Calculated properties

GaLaBaO₄ (space group P2₁2₁2₁) | r2SCAN | heat capacity Cv at 50 K 35.7 J/(mol K) | heat capacity Cv at 100 K 79.1 J/(mol K) | heat capacity Cv at 200 K 124.6 J/(mol K) | heat capacity Cv at 298 K 145.6 J/(mol K) | heat capacity Cv at 600 K 165.9 J/(mol K) | heat capacity Cv at 1000 K 171.5 J/(mol K)
vanthoffite Na₆MgS₄O₁₆ | r2SCAN | heat capacity Cv at 50 K 100 J/(mol K) | heat capacity Cv at 100 K 235 J/(mol K) | heat capacity Cv at 200 K 381 J/(mol K) | heat capacity Cv at 298 K 462 J/(mol K) | heat capacity Cv at 600 K 589 J/(mol K) | heat capacity Cv at 1000 K 637 J/(mol K)
AlGaBiSe₄ (space group P4/nnc) | r2SCAN+rVV10 | heat capacity Cv at 50 K 65.1 J/(mol K) | heat capacity Cv at 100 K 114.8 J/(mol K) | heat capacity Cv at 200 K 151.9 J/(mol K) | heat capacity Cv at 298 K 163.1 J/(mol K) | heat capacity Cv at 600 K 171.5 J/(mol K) | heat capacity Cv at 1000 K 173.6 J/(mol K)
α-sodium dodecaborate (Na2B12H12) | r2SCAN | heat capacity Cv at 50 K 47 J/(mol K) | heat capacity Cv at 100 K 81 J/(mol K) | heat capacity Cv at 200 K 148 J/(mol K) | heat capacity Cv at 298 K 244 J/(mol K) | heat capacity Cv at 600 K 434 J/(mol K) | heat capacity Cv at 1000 K 533 J/(mol K)
SbAsTe3 (space group Pnma) | r2SCAN+rVV10 | heat capacity Cv at 50 K 68.0 J/(mol K) | heat capacity Cv at 100 K 103.5 J/(mol K) | heat capacity Cv at 200 K 118.5 J/(mol K) | heat capacity Cv at 298 K 122.0 J/(mol K) | heat capacity Cv at 600 K 124.0 J/(mol K) | heat capacity Cv at 1000 K 124.5 J/(mol K)
ordered HgGeAs₁.₅P₀.₅ (space group C2) | r2SCAN+rVV10 | heat capacity Cv at 50 K 36.4 J/(mol K) | heat capacity Cv at 100 K 63.6 J/(mol K) | heat capacity Cv at 200 K 86.4 J/(mol K) | heat capacity Cv at 298 K 93.2 J/(mol K) | heat capacity Cv at 600 K 98.0 J/(mol K) | heat capacity Cv at 1000 K 99.2 J/(mol K)
strontium zincate (SrZnO2) (space group R3̄m) | r2SCAN | heat capacity Cv at 50 K 23.2 J/(mol K) | heat capacity Cv at 100 K 49.2 J/(mol K) | heat capacity Cv at 200 K 72.8 J/(mol K) | heat capacity Cv at 298 K 83.2 J/(mol K) | heat capacity Cv at 600 K 94.4 J/(mol K) | heat capacity Cv at 1000 K 97.6 J/(mol K)
Cr₂SrAs₂ (space group I4/mmm) | r2SCAN | heat capacity Cv at 50 K 41.5 J/(mol K) | heat capacity Cv at 100 K 82.5 J/(mol K) | heat capacity Cv at 200 K 110.5 J/(mol K) | heat capacity Cv at 298 K 118.0 J/(mol K) | heat capacity Cv at 600 K 123.0 J/(mol K) | heat capacity Cv at 1000 K 124.0 J/(mol K) [lab value: heat capacity 121 J/(mol K) (300 K, relaxation calorimetry)]
rubidium chloride (RbCl) (space group Pm3̄m) | r2SCAN+rVV10 | heat capacity Cv at 50 K 26.6 J/(mol K) | heat capacity Cv at 100 K 41.4 J/(mol K) | heat capacity Cv at 200 K 47.6 J/(mol K) | heat capacity Cv at 298 K 48.8 J/(mol K) | heat capacity Cv at 600 K 49.6 J/(mol K) | heat capacity Cv at 1000 K 49.8 J/(mol K) [lab value: RbCl (Fm-3m): heat capacity 52.38 J/(mol K) (298 K)]
RhNiF₆ (space group R3̄) | r2SCAN+U | heat capacity Cv at 50 K 24.8 J/(mol K) | heat capacity Cv at 100 K 72.0 J/(mol K) | heat capacity Cv at 200 K 133.6 J/(mol K) | heat capacity Cv at 298 K 162.4 J/(mol K) | heat capacity Cv at 600 K 188.8 J/(mol K) | heat capacity Cv at 1000 K 195.2 J/(mol K)
MgSiB₂O₆ (space group R3̄) | r2SCAN | heat capacity Cv at 50 K 4 J/(mol K) | heat capacity Cv at 100 K 28 J/(mol K) | heat capacity Cv at 200 K 92 J/(mol K) | heat capacity Cv at 298 K 138 J/(mol K) | heat capacity Cv at 600 K 204 J/(mol K) | heat capacity Cv at 1000 K 230 J/(mol K)
La3Ta2N6 (space group I4/mmm) | r2SCAN | heat capacity Cv at 50 K 54 J/(mol K) | heat capacity Cv at 100 K 119 J/(mol K) | heat capacity Cv at 200 K 188 J/(mol K) | heat capacity Cv at 298 K 222 J/(mol K) | heat capacity Cv at 600 K 258 J/(mol K) | heat capacity Cv at 1000 K 268 J/(mol K)
Zr₃MgN₄ (space group I4/mmm) | r2SCAN | heat capacity Cv at 50 K 12.8 J/(mol K) | heat capacity Cv at 100 K 52.8 J/(mol K) | heat capacity Cv at 200 K 119.2 J/(mol K) | heat capacity Cv at 298 K 154.4 J/(mol K) | heat capacity Cv at 600 K 186.4 J/(mol K) | heat capacity Cv at 1000 K 194.4 J/(mol K)
Al₂CaGe₂O₈ (space group P3̄) | r2SCAN | heat capacity Cv at 50 K 31 J/(mol K) | heat capacity Cv at 100 K 91 J/(mol K) | heat capacity Cv at 200 K 174 J/(mol K) | heat capacity Cv at 298 K 225 J/(mol K) | heat capacity Cv at 600 K 289 J/(mol K) | heat capacity Cv at 1000 K 311 J/(mol K)
V₂ScAgO₇ (space group C2) | r2SCAN | heat capacity Cv at 50 K 47 J/(mol K) | heat capacity Cv at 100 K 100 J/(mol K) | heat capacity Cv at 200 K 169 J/(mol K) | heat capacity Cv at 298 K 206 J/(mol K) | heat capacity Cv at 600 K 251 J/(mol K) | heat capacity Cv at 1000 K 265 J/(mol K)
cubic lutetium digermanate (Lu2Ge2O7) | r2SCAN | heat capacity Cv at 50 K 30 J/(mol K) | heat capacity Cv at 100 K 76 J/(mol K) | heat capacity Cv at 200 K 155 J/(mol K) | heat capacity Cv at 298 K 202 J/(mol K) | heat capacity Cv at 600 K 252 J/(mol K) | heat capacity Cv at 1000 K 266 J/(mol K) [lab value: Lu2Ge2O7 (P43212): heat capacity 220 J/(mol K) (polycrystal, 298 K, DSC at 350-1000 K)]